Computed values

Calculations on the (111) face of In2Sc6O in Fm-3m (O-terminated, with Sc3In beneath) with r²SCAN yield a work function Φ of 3.82 eV.
Calculations on the (101) face of CuCa in P21/m (Cu-terminated, with 4 Ca beneath) with r²SCAN yield a work function Φ of 2.78 eV.
Calculations on the (11-20) surface of VTlF2 in R-3m (4.9 Å film) with GGA-PBEsol yield a work function Φ of 3.44 eV.
With r2SCAN+rVV10, we obtain for the (010) surface of Tb6CoTe2 in Pmc21 (ending in Tb over Te) a work function Φ of 3.08 eV.
Calculations on the (101) face of Ruddlesden-Popper RuBa2O4 (Ba-terminated, with O beneath) with r²SCAN yield a work function Φ of 1.86 eV.
In the lab, Bi (R-3m) shows a work function of 4.23 eV (single crystal, (111) face, two-photon photoemission). With r2SCAN+rVV10, we obtain for the (111) face of simple cubic elemental bismuth (Bi-terminated, with Bi beneath) a work function Φ of 4.22 eV.
With GGA-PBEsol, we obtain for the (100) face of Pt2Sc2Mg in P4/mbm (t_film = 3.7 Å) a work function Φ of 3.31 eV.
Calculations on the (101) surface of CaZn2Al2 in I4/mmm (ending in Ca over Al) with r²SCAN yield a work function Φ of 2.65 eV.
With r²SCAN, we obtain for the (010) face of Sn2Lu in Cmcm (Lu-terminated, with Sn beneath) a work function Φ of 3.10 eV.
With r2SCAN+rVV10, we obtain for the (10-10) face of InSc2S in P63/mmc a work function Φ of 3.43 eV.
With r²SCAN, we obtain for the (11-3) face of Ga4Mn3 in C2/m a work function Φ of 4.47 eV.
With HSE, we obtain for the (100) surface of Au3Ag5 in I-4m2 (6.1 Å film) a work function Φ of 4.35 eV.
With r2SCAN+SOC, we obtain for the (110) face of Sn2Ag4La3Ge2 in C2/m (t_film = 12.9 Å) a work function Φ of 3.49 eV.
Calculations on the (101) face of Al2GaZr in I4/mmm with r²SCAN yield a work function Φ of 4.50 eV.
With r2SCAN+rVV10, we obtain for the (100) face of OsFe2MnTaGe in Cmc21 a work function Φ of 4.22 eV.
Calculations on the (100) face of Pt6La4O19 in Pn-3 with r²SCAN yield a work function Φ of 5.23 eV.